## Mo on top of amorphous Al$_{2}$O$_{3}$
r2SCAN with HSE06 band edges results
remark: a learned potential made the glass; doubtful
hole barrier: 4.399 eV

## Ag2Nb(S2)(P2S6) [Pnma]
RPBE results
remark: it relaxed far from the starting structure
volume: 27 Å³ per atom
observed: volume 20.92 Å³/atom (diffraction)